| formula | space group | system | functional | remark | result | measured |
|---|---|---|---|---|---|---|
| KInGe₄Se₆S₄ | C2 | - | HSE | - | calculated lowest direct bandgap 3.21 eV; calculated band gap including spin-orbit coupling 3.00 eV | - |
| Pb2NiPdO6 | R3 | - | r2SCAN+U | - | average spin moment ms per Ni site including the moments it induces 2 Bohr magnetons | - |
| Zr₂NbAl | Cmcm | - | r²SCAN | - | absolute value of the nuclear quadrupole coupling constant of niobium 17.6 MHz; highest zero-field quadrupole resonance frequency of the Nb nuclei 2.90 MHz; EFG Vzz (Al) -0.37 ×10²¹ V/m²; EFG asymmetry parameter η at the Al site 0.14; absolute value of the nuclear quadrupole coupling constant of aluminum 1.30 MHz; highest zero-field quadrupole resonance frequency of the Al nuclei 0.390 MHz | - |
| PtIn₆Si₂O₉ | Fm-3m | evaluated at temperature T = 600 K | r²SCAN | - | ω at 50% κph accumulation 48 1/cm; ω at 90% κph accumulation 196 1/cm | - |
| Fr2KScCl6 | Fm-3m | - | r2SCAN+rVV10 | - | highest zero-field quadrupole resonance frequency of the Cl nuclei 4.40 MHz | - |
| AlB₂ | P6/mmm | -1.2% axial strain in the [11-20] direction | SG4 | - | lowest Γ-point phonon frequency excluding acoustic modes (imaginary reported as negative) 308.5 1/cm | - |
| GeRuSe | Pmn2₁ | - | r2SCAN + spin-orbit coupling | The undoped crystal's own electrons and holes change the coefficient by 10 μV/K or more up to 10¹⁸ per cm³ at 600 K and up to 10²⁰ at 900 K, and the second set's often at heavier doping and lower temperature too. Those values, of which some even have their sign reversed, hang on the gap, and on giving electrons and holes the same relaxation time. r2SCAN usually makes a gap too narrow. HSE06 gives these bands a gap of 1.10 eV | 600 K thermoelectric power (TEP) without doping -124 μV K⁻¹; 900 K thermoelectric power (TEP) without doping -102 μV K⁻¹ | - |
| CaLa₂Ir₂ | P4/mbm | - | r²SCAN | - | bulk modulus K 78 GPa | - |
| La₂NiRhO₆ | P2₁/c | - | r2SCAN+U | - | EFG Vzz (La) -10.3 ×10²¹ V/m²; EFG asymmetry parameter η at the La site 0.79; absolute value of the nuclear quadrupole coupling constant of lanthanum 51.2 MHz; highest zero-field quadrupole resonance frequency of the La nuclei 10.2 MHz; EFG Vzz (Ni) 1.36 ×10²¹ V/m²; EFG asymmetry parameter η at the Ni site 0.94 | - |
| RhZnGa4 | I4/mcm | - | r²SCAN | - | λ at the reflectance dip 480 nm; reflectance at the local minimum of the reflection spectrum 51 % | - |
| MoO(PO₄) | Cc | - | r2SCAN+U | - | convex hull distance ΔE_hull 6 meV/atom; ρ_calc 3.96 g cm⁻³ | MoO(PO4) (P4/n): density = 4.06 g/cm³ (single crystal, directly measured density) |
| NbW₃S₅Te₃ | P3m1 | neutral Te vacancy (V_Te) (site 3 of 3), 36-atom host supercell | r2SCAN+rVV10 | - | electronic DOS in a window of about ±0.4 eV centered on the Fermi energy 0.172 states/eV per atom | - |
| MgSnF₄ | P-1 | - | r²SCAN | - | second-order elastic constant C44 31.0 GPa; second-order elastic constant C55 41.2 GPa; second-order elastic constant C66 39.6 GPa; second-order elastic constant C14 -6.7 GPa; second-order elastic constant C15 8.1 GPa; second-order elastic constant C16 -4.8 GPa | - |
| TaZnGaAl | I-4m2 | - | r²SCAN | metallic, and in good metals electrons carry most of the heat | κe (Wiedemann–Franz, 300 K) 49 W m⁻¹ K⁻¹; bulk modulus divided by modulus of rigidity 1.49; longitudinal wave velocity 5.32 km s⁻¹; S-wave velocity VS 3.16 km s⁻¹; vm 3.50 km s⁻¹; Debye temperature TD 419 K; minimum lattice thermal conductivity 1.0 W m⁻¹ K⁻¹ | - |
| BaLa₃Ru | Pmmm | - | r²SCAN | - | Ba 5d PDOS at EF (states/eV/Ba atom) 1.33; La 5d PDOS at EF (states/eV/La atom) 1.12; La 4f PDOS at EF (states/eV/La atom) 0.080; Ru 4d PDOS at EF (states/eV/Ru atom) 0.18 | - |
| Cu4HfS4 | I-42m | - | r²SCAN | - | closest Cu–S contact distance 2.30 Å; closest Hf–S contact distance 2.38 Å | - |
| K₂HBO₂ | Cmc2₁ | - | r²SCAN | - | convex hull distance ΔE_hull 54 meV/atom; cohesive energy 4.35 eV/atom; ρ_calc 2.22 g cm⁻³ | - |
| URhGeO | P4/nmm | - | r²SCAN | - | magnetic moment 0.64 μB/atom | - |
| Sr₇Os₄O₁₉(100) surface | C2/m | terminated by 2 O, with Sr beneath | r²SCAN | - | workfunction 4.37 eV | - |
| K₃BaPr₄CuSeS₈ | Pmm2 | - | r2SCAN+rVV10 with independent particles and HSE06's gap, where absorption reaches 1 per μm | 0.92 eV above the gap | photon energy at which the absorption coefficient reaches 1 μm⁻¹ 1.87 eV | - |
| BaPd₂Sn₂ | P2₁/m | - | r²SCAN | - | atomic volume 24.5 Å3/atom | - |
| InSbS | Cm | - | r2SCAN + spin-orbit coupling | The undoped crystal's own electrons and holes change the coefficient by 10 μV/K or more up to 10¹⁸ per cm³ at 900 K, and the second set's often at heavier doping and lower temperature too. Those values hang on the gap, and on giving electrons and holes the same relaxation time. r2SCAN usually makes a gap too narrow. HSE06 gives these bands a gap of 1.22 eV | intrinsic Seebeck coefficient along the direction of highest electrical conductivity at 600 K -488 μV K⁻¹; intrinsic Seebeck coefficient along the direction of highest electrical conductivity at 900 K -326 μV K⁻¹; thermoelectric power of the undoped crystal along its second-best conducting axis at 600 K -1 μV K⁻¹; thermoelectric power of the undoped crystal along its second-best conducting axis at 900 K -10 μV K⁻¹; S (undoped, third-best conducting axis, 600 K) -382 μV K⁻¹; S (undoped, third-best conducting axis, 900 K) -291 μV K⁻¹ | - |
| AgIn₂ | Fm-3m | - | r²SCAN | - | silver 4d occupation number per atom 9.7; centre of gravity of the occupied Ag 4d states with respect to the Fermi energy -5.56 eV; indium 5s occupation number per atom 1.3; centre of gravity of the occupied In 5s states with respect to the Fermi energy -5.34 eV; indium 5p occupation number per atom 2.0; centre of gravity of the occupied In 5p states with respect to the Fermi energy -3.16 eV | - |
| C₃₀H₃₀O₆S₂ | C2 | - | r2SCAN+rVV10 | - | E_f -0.14 eV/atom | - |
| PdBe₄Al | F-43m | - | r²SCAN | - | EFG Vzz (Pd) 0.00 ×10²¹ V/m²; EFG Vzz (Be) -0.35 ×10²¹ V/m²; EFG asymmetry parameter η at the Be site 0.00; absolute value of the nuclear quadrupole coupling constant of beryllium 0.454 MHz; highest zero-field quadrupole resonance frequency of the Be nuclei 0.227 MHz; EFG Vzz (Al) 0.00 ×10²¹ V/m² | - |
| AuRhSe₄ | C2/m | - | r²SCAN | - | EFG Vzz (Rh) -2.07 ×10²¹ V/m²; EFG asymmetry parameter η at the Rh site 0.81 | - |
| antifluorite Li₂O | - | -3% (110) biaxial strain | GGA-PBEsol | without LO-TO splitting | top zone-centre optical mode 589 1/cm | unstrained Li2O (antifluorite, Fm-3m): highest zone-centre phonon = 520 cm⁻¹ (powder, Raman spectroscopy) |
| Mn5Si | P4/mmm | - | r²SCAN | - | closest Mn–Si contact distance 2.47 Å; distance between nearest manganese atoms 2.67 Å | - |
| AgGaTe2 | I-42d | - | OFR2 | without LO-TO splitting | top zone-centre optical mode 202 1/cm | - |
| Th₃Au₄ | R-3 | - | r²SCAN | - | EFG Vzz (Th) 19.3 ×10²¹ V/m²; absolute value of the nuclear quadrupole coupling constant of thorium 1449 MHz; highest zero-field quadrupole resonance frequency of the Th nuclei 434 MHz | - |
| Tl₂In₃I₅ | C2/m | - | r2SCAN+rVV10 shifted to the HSE06 gap | - | n at 589 nm along the indicatrix axis 44° from the crystallographic c axis 2.95; n(589 nm) at 15° from the a axis 2.97; n (E ∥ b, λ = 589 nm) 2.97 | - |
| GdRhH₆ | R-3m | - | SevenNet-0 (machine-learned potential) | - | Hill shear modulus 18.05 GPa; modulus of elasticity (Hill average) 49.51 GPa; C11 90.18 GPa; C12 56.53 GPa; C13 44.48 GPa; C33 104.9 GPa | - |